DFT results

CdMgAsO4F in C2/c; SevenNet-l3i5 (machine-learned potential); minimum optical phonon frequency ω_min at the Γ point (imaginary modes negative) 12.97 1/cm
PrSO4Cl in P2_1/c, #14; r2SCAN meta-GGA; zz component of the S electric-field-gradient tensor in its principal axis system -1.57 ×10²¹ V/m²; sulfur electric field gradient (EFG) asymmetry parameter 0.91; S quadrupolar coupling magnitude 2.64 MHz; highest-frequency S NQR line 1.49 MHz; zz component of the Cl electric-field-gradient tensor in its principal axis system -3.94 ×10²¹ V/m²; chlorine electric field gradient (EFG) asymmetry parameter 0.55
Al4Fe3Mn2 in I4/mmm, #139, spin polarisation off; r2SCAN meta-GGA; atomic volume 11.4 A^3/atom
K4GeO4 in P-1; r2SCAN meta-GGA; E_form -1.82 eV atom⁻¹
YbMnGe in Pnma; r2SCAN meta-GGA; optical reflectivity R at 450 nm 49 %; optical reflectivity R at 550 nm 45 %; optical reflectivity R at 633 nm 49 %; optical reflectivity R at 650 nm 48 %
GaIrHf2 in P2_1/m, #11; r2SCAN meta-GGA; N(EF) including spin-orbit coupling 0.35 per eV per atom
VTi8Ge2 in C2/m, #12; r2SCAN meta-GGA; elastic tensor component C44 72.6 GPa; elastic tensor component C55 39.1 GPa; elastic tensor component C66 67.2 GPa; elastic tensor component C15 -6.2 GPa; elastic tensor component C25 8.9 GPa; elastic tensor component C35 -6.1 GPa
Al2RhPt in I-4m2, #119; DFT-LDA; near-Fermi-level density of states (DOS, window half-width ≈ 0.2 eV) 0.421 states/eV per atom; average band velocity magnitude at EF 5.631 10⁵ m/s
Hf2SnSiO8 in Cmm2; DFT (PBEsol); bulk elastic modulus 226 GPa
calciotantite (Ta4CaO11), at T = 600 K; r2SCAN meta-GGA; phonon thermal conductivity 1.7 W m⁻¹ K⁻¹; lattice thermal conductivity κ_pure of isotopically pure material 1.7 W m⁻¹ K⁻¹; lattice thermal conductivity at a grain size of 100 nm 1.6 W m⁻¹ K⁻¹; lattice heat diffusivity 0.59 mm²/s; CV 2.95 MJ/(m³ K); heat-capacity-weighted anharmonic linewidth-to-frequency ratio in percent 7.4
TbBi2O4I in P4/mmm; r2SCAN meta-GGA; electron effective mass for density of states calculations 0.26 mₑ; 300 K effective density of conduction-band states NC 3.2e+18 per cm³; energy distance from the lowest conduction band to the next 1.71 eV; hole effective mass 0.77 mₑ; mh* (DOS) 3.3 mₑ; NV (300 K) 1.5e+20 per cm³
ferberite (ferrous tungstate); DFT (PBE); E_form -1.77 eV atom⁻¹ [lab value: formation enthalpy = -1182.8 kJ/mol (monoclinic, 298 K)]
CuAgBaSeS in C2/m, #12; BEEF-vdW (remark: doubtful: the cell and its end members may not have kept one structure); mixing energy relative to BaAgCuSe2 and BaAgCuS2 in the Cmme structure 7.244 meV per atom
BaSrGeO4 in P212121; r2SCAN meta-GGA; electronic band gap at the r2SCAN level without SOC 4.84 eV
YSc3S4 in Pm-3m; HSE06 hybrid DFT; near-Fermi-level density of states (DOS, window half-width ≈ 0.4 eV) 0.403 states/eV per atom
C16H28CoN10O10 in P-1; r²SCAN+rVV10; energy separation to the next valence band of the same spin 0.16 eV; energy separation between the spin-up and spin-down valence-band maxima 0.67 eV
SnV3 in Pm-3n, #223; r2SCAN meta-GGA; bulk elastic modulus 117 GPa
Pt8Cd in I4/mmm; r2SCAN meta-GGA; shear modulus G 72 GPa; modulus of elasticity in tension 197 GPa
MnSe2 (manganese diselenide) in R-3m, #166; r²SCAN+rVV10; Mn magnetic moment 3.27 μB; Se magnetic moment -0.16 μB [lab value: MnSe2 (pyrite, Pa-3): ordered moment = 5 μB (for Mn)]
Al2AuY in Cmcm, #63; r2SCAN meta-GGA; volume-specific absorption cross-section σ_abs/V of a small sphere in H₂O (400–700 nm) 12 μm²/μm³; volume-specific absorption cross-section σ_abs/V of a small sphere in H₂O (700–1350 nm) 3.8 μm²/μm³
Cmc21 Bi2SiO5(100) on R-3 MnTiO3(01-12); r²SCAN+rVV10; closest atomic contact across the interface 1.92 Å
V4Bi6CaO20 in P-1, #2; r2SCAN meta-GGA; elastic tensor component C24 5.4 GPa; elastic tensor component C25 2.6 GPa; elastic tensor component C26 0.3 GPa; elastic tensor component C34 7.7 GPa; elastic tensor component C35 -5.5 GPa; elastic tensor component C36 8.8 GPa
ordered Mg0.5Zn0.5PbS2 in I-4, #82; DFT (PBEsol) (remark: doubtful: the cell's symmetry or starting geometry may have kept it from a lower structure); electron effective mass m* 0.48 mₑ
full-Heusler SnCo2Mn, Pt_Co, 1-in-16 replacement; r2SCAN meta-GGA; near-Fermi-level density of states (DOS, window half-width ≈ 0.4 eV) 0.480 states/eV per atom; degree of spin polarisation around EF 2.50 %; largest local spin magnetic moment μ_spin 3.524 μB
Zr5AlSn3 in P63/mcm, (0001) surface, ending in half a plane of Zr2Al over Zr3Sn3; r2SCAN meta-GGA; γ_surf 1.70 J/m^2
RuCoSc2 in Fm-3m, #225; r2SCAN meta-GGA; bulk elastic modulus 115 GPa
HfRhPtAl in I-4m2; r2SCAN meta-GGA; plasma frequency ωp 2.64 eV; vF,rms 5.02 ×10⁵ m/s; interconnect figure of merit ρλ 38.1 ×10⁻¹⁶ Ω m²; smallest intraband plasma frequency 2.03 eV; ωp,max 3.57 eV; product of bulk resistivity and mean free path (ρ0λ) along the optimal axis 22.9 ×10⁻¹⁶ Ω m²
Sr2RhO4 (distrontium rhodate) in I4/mmm, #139, Si as a dilute alloying solute; r2SCAN meta-GGA (remark: it replaces Rh); heat of solution ΔH_sol at the solubility limit 1.65 eV; volume change of the host lattice -10.9 Å³ per solute atom
Al2PdF5 in P4/mmm, #123; r2SCAN meta-GGA; near-Fermi-level density of states (DOS, window half-width ≈ 0.2 eV) 0.072 states/eV per atom
SrGeO3 (strontium metagermanate) in P2_1/c, #14; r2SCAN meta-GGA; atomic volume 15.7 A^3/atom [lab value: SrGeO3 (C2/c): volume = 15.91 Å³/atom (293 K, diffraction)]
KY3F10 in Fm-3m; r2SCAN meta-GGA; single-axis rms displacement u_rms (K, 298 K) 0.151 Å; single-axis rms displacement u_rms (Y, 298 K) 0.070 Å; single-axis rms displacement u_rms (F, 298 K) 0.106 Å
Rh3Ni2W in Cmmm, #65; r2SCAN meta-GGA; volume-specific absorption cross-section σ_abs/V of a small sphere in H₂O (400–700 nm) 7.9 μm²/μm³; volume-specific absorption cross-section σ_abs/V of a small sphere in H₂O (700–1350 nm) 2.7 μm²/μm³